DFT results

Compound	Symmetry	Theory	Result	expt.
Tl2U3O8(IO3)4	P-1, no. 2	r2SCAN shifted to the HSE06 gap	refractive index at long wavelengths 1.98; electronic permittivity 3.94; refractive index at 589 nm 2.04; birefringence at long wavelengths 0.153; birefringence at 589 nm 0.155; Abbe number 25	-
ordered PbZr0.6Ti0.4O3	Cmm2, no. 35	r2SCAN shifted to the HSE06 gap	refractive index at long wavelengths 2.32; electronic permittivity 5.36; refractive index at 589 nm 2.39; birefringence at long wavelengths 0.008; birefringence at 589 nm 0.012; Abbe number 23	PbZr0.6Ti0.4O3 (alloy, R3m): refractive index = 2.45 (film, at 800 nm, ellipsometry)
SrCoHf2N4	Cmcm	r2SCAN shifted to the HSE06 gap	refractive index at long wavelengths 3.29; electronic permittivity 10.9; refractive index at 589 nm 3.08; birefringence at long wavelengths 0.479; birefringence at 589 nm 0.456; onset of direct absorption at 1 per μm 1.56 eV	-
RbSnICl2	P21/m, no. 11	r2SCAN+rVV10 shifted to the HSE06 gap	refractive index at long wavelengths 2.11; electronic permittivity 4.46; refractive index at 589 nm 2.34; birefringence at long wavelengths 0.607; birefringence at 589 nm 1.018; onset of direct absorption at 1 per μm 2.88 eV	-
Y2MnCrO6	P21/c, no. 14	r2SCAN+U shifted to the HSE06 gap	refractive index at long wavelengths 2.15; electronic permittivity 4.62; refractive index at 589 nm 2.23; birefringence at long wavelengths 0.060; birefringence at 589 nm 0.066; onset of direct absorption at 1 per μm 2.76 eV	-
C14H28CoN2O12	P-1, no. 2	r2SCAN+U+rVV10 shifted to the HSE06 gap	refractive index at long wavelengths 1.66; electronic permittivity 2.75; refractive index at 589 nm 1.69; birefringence at long wavelengths 0.279; birefringence at 589 nm 0.317; Abbe number 28	-
ordered W0.75Mo0.25SeS	P3m1, no. 156	r2SCAN+rVV10 shifted to the HSE06 gap	refractive index at long wavelengths 3.45; electronic permittivity 11.9; refractive index at 589 nm 4.33; birefringence at long wavelengths 0.720; birefringence at 589 nm 1.595; onset of direct absorption at 1 per μm 1.95 eV	-
PdF2-type MgF2	-	r2SCAN shifted to the HSE06 gap	refractive index at long wavelengths 1.40; electronic permittivity 1.97; refractive index at 589 nm 1.41; Abbe number 130; onset of direct absorption at 1 per μm 9.40 eV; computed onset above band gap 0.01 eV	MgF2 (P42/mnm): refractive index = 1.384 (at 400 nm); MgF2 (rutile, P42/mnm): electronic permittivity = 1.9